Calculated properties

According to r²SCAN+rVV10, Na₂O-K₂O-BaO-Al₂O₃-SiO₂-P₂O₅ glass (molar ratio 9.2:10.9:12.3:8.1:2.4:57.2) (remark: a learned potential made the glass; this method failed its lab check; its conductivities tend to be low) has a κAF at 600 K of 0.541 W m-1 K-1. According to SevenNet-l3i5 (machine-learned potential), C1 N3 Nb4 (space group No. 38) has a volume of 11.2 Å³/atom. According to r²SCAN+rVV10, Fe1 Mn1 S2 (space group No. 115) (temp. 600 K) has a κL along a of 6.0 W m-1 K-1, a lattice thermal conductivity along the b axis of 6.0 W m-1 K-1 and a κ_lat (c axis) of 1.1 W m-1 K-1. According to PBEsol, a (101̄0) slab of Bi1 Cu1 Yb1 (space group No. 186) (11.9-Å-thick slab) has a density of states within about 0.2 eV of the Fermi energy of 3.249 states/eV per atom. At the r²SCAN + SOC level, electrons in Be2 Ge1 N4 Si1 (space group No. 82) shows a Seebeck coefficient at 600 K and a carrier concentration of 1e+18 cm⁻³ of -541 uV/K, a Seebeck coefficient at 600 K and a carrier concentration of 1e+19 cm⁻³ of -345 uV/K, a Seebeck coefficient at 600 K and a carrier concentration of 1e+20 cm⁻³ of -168 uV/K and a Seebeck coefficient at 600 K and a carrier concentration of 1e+21 cm⁻³ of -51 uV/K. At the r²SCAN+rVV10 level, C₁₀H₆N₆O₃ (space group No. 2) shows an elastic constant C45 of 1.0 GPa, an elastic constant C46 of 2.3 GPa and an elastic constant C56 of 1.4 GPa. At the r²SCAN + SOC level, Zr2N2S (space group P-3m1) (remark: The undoped crystal's own electrons and holes change the coefficient by 10 μV/K or more up to 10¹⁸ per cm³ at 900 K, and the second set's often at heavier doping and lower temperature too. Those values hang on the gap, and on giving electrons and holes the same relaxation time. r2SCAN usually makes a gap too narrow. HSE06 gives these bands a gap of 1.42 eV) shows an a-axis Seebeck coefficient αa (undoped, T = 600 K) of -287 uV/K, an a-axis Seebeck coefficient αa (undoped, T = 900 K) of -237 uV/K, an undoped c-axis Seebeck coefficient at 600 K of 288 uV/K and an undoped c-axis Seebeck coefficient at 900 K of 190 uV/K. According to r²SCAN, SmNi4As2 (space group P42/mnm) has an E_f of -0.64 eV/atom. As measured, Ag3SbS3 (R3c) has a refractive index of 3.084 (at 671 nm, in the basal plane, lithium light) and a refractive index of 2.881 (pyrargyrite, single crystal, at 670.8 nm, along c, 298 K). According to r²SCAN+rVV10 shifted to the HSE06 gap, pyrargyrite (Ag₃SbS₃) has a RI at 589 nm (polarization ⊥ c) of 3.34 and a real part of the refractive index for E ∥ c at 589 nm of 3.13. According to r²SCAN, C5 Ca4 Fe1 Ni2 (space group No. 12) has an elastic constant C44 of 32.6 GPa, an elastic constant C55 of 74.1 GPa, an elastic constant C66 of 16.6 GPa, an elastic constant C15 of -22.0 GPa, an elastic constant C25 of 2.6 GPa and an elastic constant C35 of -19.7 GPa. At the r²SCAN level, Gd2NiCuIn (space group Amm2) shows a nearest-neighbour bond length d(Ni–Cu) of 2.44 Å, a nearest-neighbour bond length d(Ni–In) of 2.83 Å, a nearest-neighbour bond length d(Gd–Cu) of 2.89 Å and a nearest-neighbour bond length d(Gd–Ni) of 2.89 Å. At the r²SCAN+U level, Co1 O8 Te3 Zn1 (space group No. 5) shows a Te 5p orbital occupancy per atom of 1.9, a VBM-referenced center of mass of the occupied Te 5p partial DOS of -4.59 eV, an O 2p orbital occupancy per atom of 5.1 and a VBM-referenced center of mass of the occupied O 2p partial DOS of -3.27 eV. According to r²SCAN+rVV10, Se4 Sn1 Te1 (space group No. 12) has a K0 of 31 GPa. At the r²SCAN+U level, MnGaNbO6 (space group P42nm) shows an avg. Bader charge (Mn) of 2.07 e, an avg. Bader charge (Ga) of 2.05 e, an avg. Bader charge (Nb) of 2.92 e and an avg. Bader charge (O) of -1.17 e. At the r²SCAN level, Ca4RhAg (space group C2/c) shows an interband part of Im ε(ω) at a photon energy of 0.5 eV of 66, an interband part of Im ε(ω) at a photon energy of 0.75 eV of 45, an interband part of Im ε(ω) at a photon energy of 1 eV of 32, an interband part of Im ε(ω) at a photon energy of 1.25 eV of 23, an interband part of Im ε(ω) at a photon energy of 1.5 eV of 16 and an interband part of Im ε(ω) at a photon energy of 2 eV of 9.0. According to r²SCAN+rVV10 and r²SCAN, Be1 Hg3 Te4 (space group No. 121) has an average high-frequency dielectric constant ε∞ of 11.64.